Q: What does r²SCAN+U give for the lithium copper chloride Li6CuCl8 (space group I4/mmm, tetragonal)?
A: The per-atom electron population of the occupied Cu(3d) states is 9.3, the occupied Cu 3d band centre relative to the VBM is -3.50 eV, the per-atom electron population of the occupied Cl(3p) states is 5.7 and the occupied Cl 3p band centre relative to the VBM is -1.99 eV.

Task: estimate the r²SCAN result for Mg3Zn8Ga (space group R3m).
Answer: incompressibility 73 GPa

Task: estimate the LDA result for SrOBr (space group C2/m).
Answer: volume 22.9 Å³ per atom

Q: What does r²SCAN+U+rVV10 give for the lithium copper oxide LiCuO2 (space group P-1, triclinic)?
A: The net magnetic moment μ is 0.00 Bohr magnetons per atom.

Task: estimate the r²SCAN + spin-orbit coupling result for holes in AgBiP2S6 (space group P-1) (remark: The undoped crystal's own electrons and holes change the coefficient by 10 μV/K or more up to 10¹⁸ per cm³ at 900 K, and the second set's often at heavier doping and lower temperature too. Those values hang on the gap, and on giving electrons and holes the same relaxation time. r2SCAN usually makes a gap too narrow. HSE06 gives these bands a gap of 1.56 eV).
Answer: Seebeck coefficient S at room temperature and doping concentration 1e+18 cm⁻³ 620 μV/K, Seebeck coefficient S at room temperature and doping concentration 1e+19 cm⁻³ 422 μV/K, Seebeck coefficient S at room temperature and doping concentration 1e+20 cm⁻³ 224 μV/K and Seebeck coefficient S at room temperature and doping concentration 1e+21 cm⁻³ 53 μV/K

Q: What does r²SCAN give for Mn2BaPN (space group Cmcm, orthorhombic) (remark: has imaginary modes)?
A: The frequency of the most unstable phonon mode is -24 cm⁻¹, the maximum phonon frequency is 503 cm⁻¹ and the highest LO phonon frequency at Γ is 503 cm⁻¹.

Task: estimate the r²SCAN result for PtKO6I (space group P312, trigonal) (ε_biax = +1.5% in the (11-20) plane).
Answer: volume 15.9 Å³ per atom

Task: estimate the r²SCAN+rVV10 result for AsTe (space group P-1, triclinic).
Answer: computed E_g 0.00 eV

Q: What does r²SCAN give for the nickel vanadium oxide NiVO4 (space group P2/c, monoclinic) (-2.25% [010] uniaxial strain)?
A: The a is 4.351 Å, the b is 5.253 Å, the lattice constant c is 4.821 Å, the theoretical density is 5.235 g/cc, the average nearest-neighbor distance ⟨d_NN⟩ is 1.821 Å and the minimum first-shell coordination distance d_min of Ni is 1.883 Å.

Q: What does r²SCAN give for NbRh (space group P4/mmm) (+1.2% shear strain between [100] and [001])?
A: The average nearest-neighbor distance ⟨d_NN⟩ is 2.775 Å, the minimum first-shell coordination distance d_min of Rh is 2.775 Å and the distance from rhodium to the furthest atom in its first coordination sphere is 2.850 Å.

Task: estimate the r²SCAN result for the scandium titanium arsenide ScTi3As2 (space group I4mm, tetragonal).
Answer: incompressibility 124 GPa

Task: estimate the PET-OMAD-S (machine-learned potential) result for the Ta-Nb-Mo-Rh compound TaNb2Mo2Rh (space group I4mm, tetragonal) (at p = 4 GPa).
Answer: lowest ω_opt(Γ) (< 0 if imaginary) 74.95 cm⁻¹

Task: estimate the HSE06 + spin-orbit coupling result for free holes in lanthanum tin oxide La2SnO5 (space group Pnma, orthorhombic) (remark: The holes are so heavy that they may hop rather than move in bands, which the calculation assumes).
Answer: Seebeck coefficient S at T = 600 K and doping concentration 1e+18 cm⁻³ 806 μV/K, Seebeck coefficient S at T = 600 K and doping concentration 1e+19 cm⁻³ 607 μV/K, Seebeck coefficient S at T = 600 K and doping concentration 1e+20 cm⁻³ 409 μV/K and Seebeck coefficient S at T = 600 K and doping concentration 1e+21 cm⁻³ 211 μV/K

As measured, Sr2InNbO6 (P21/c) has a volume of 13.36 Å³/atom (diffraction).
Task: estimate the r²SCAN0 result for the strontium indium niobium oxide Sr2InNbO6 (space group P21/c, monoclinic).
Answer: volume 13.2 Å³ per atom

Q: What does r²SCAN+rVV10 give for the cesium osmium chloride Cs2OsCl6 (space group Fm-3m, cubic)?
A: The net magnetic moment μ is 0.22 Bohr magnetons per atom.

Q: What does r²SCAN give for the lanthanum magnesium palladium germanide LaMgPdGe2 (space group I-4m2, tetragonal)?
A: The unsigned quadrupole coupling constant (QCC) of Mg is 2.21 MHz, the highest Mg NQR frequency is 0.664 MHz, the main component V_zz of the EFG tensor at Pd is -1.88 ×10²¹ V/m², the asymmetry parameter of the electric field gradient at Pd is 0.00, the unsigned quadrupole coupling constant (QCC) of Pd is 30.0 MHz and the highest Pd NQR frequency is 8.99 MHz.